First-principles data

* orthorhombic TlHgCl₃ in Pnma: HSE06, corrected for spin-orbit coupling computed lowest direct bandgap 4.06 eV; vs measured: band gap 2.74 eV (single crystal, 292 K, optical absorption edge)